Calculated properties

- Mn3Si in P4/mmm: PBEsol+DMFT Sommerfeld constant 44.72 mJ/(mol K²) [observed: Mn3Si (Fm-3m): Sommerfeld coefficient = 68.8 mJ/(mol K²) (roughly, at low temperatures, from the heat capacity, on a polycrystal)]
- HfAl2 in Fd-3m: r2SCAN distance to the convex hull 0.0 meV/atom, E_coh per atom 5.02 eV per atom, density of states at the Fermi energy 0.23 per eV per atom, γ_bare 1.59 mJ/(mol K²), ρ 7.52 g cm⁻³, formation energy with SOC -0.509 eV per atom [observed: HfAl2 (P63/mmc): density = 7.532 g/cm³ (X-ray)]
- CaPd2 in P63/mmc: r2SCAN distance to the convex hull 23 meV/atom, E_coh per atom 4.12 eV per atom, density of states at the Fermi energy 0.31 per eV per atom, γ_bare 2.22 mJ/(mol K²), ρ 7.44 g cm⁻³
- LaYSb in I4/mmm: r2SCAN+rVV10 distance to the convex hull 23 meV/atom, E_coh per atom 4.81 eV per atom, density of states at the Fermi energy 0.76 per eV per atom, γ_bare 5.37 mJ/(mol K²), ρ 6.61 g cm⁻³, formation energy with SOC -1.018 eV per atom
- Ti3Ta3Pt2 in R32: r2SCAN distance to the convex hull 0.0 meV/atom, E_coh per atom 6.78 eV per atom, density of states at the Fermi energy 0.50 per eV per atom, γ_bare 9.36 mJ/(mol K²), ρ 13.59 g cm⁻³, formation energy with SOC -0.637 eV per atom
- MgCo3Al2 in P4/mmm: PBEsol+DMFT Sommerfeld constant 6.744 mJ/(mol K²)
- Ca3PdN in Pm-3m: r2SCAN distance to the convex hull 58 meV/atom, E_coh per atom 3.78 eV per atom, density of states at the Fermi energy 0.47 per eV per atom, γ_bare 5.55 mJ/(mol K²), ρ 3.67 g cm⁻³
- Ba2FeInO5 in Imma: r2SCAN+U phonon contribution to the entropy (T = 50 K) 22.5 J/(mol K), phonon contribution to the entropy (T = 100 K) 74.7 J/(mol K), phonon contribution to the entropy (T = 200 K) 168.3 J/(mol K), phonon contribution to the entropy (T = 298 K) 239.4 J/(mol K), phonon contribution to the entropy (T = 600 K) 381.6 J/(mol K), phonon contribution to the entropy (T = 1000 K) 493.2 J/(mol K)
- Ti3Sb in Pm-3m, (111) facet, 11.8 Å thin film: PBEsol+DMFT Sommerfeld constant 17.540 mJ/(mol K²)
- HfO(C2O4) in C2/c: PET-MAD, harmonic, at constant volume, on a structure that the potential relaxed and DFT didn't harmonic heat capacity at 298 K by a learned potential 123.2 J/(mol K)
- ZrTi2S2Se4 in C2/m: PBEsol+DMFT Sommerfeld constant 0.549 mJ/(mol K²)
- HfNbVN3 in Cm: PBEsol+DMFT Sommerfeld constant 10.740 mJ/(mol K²)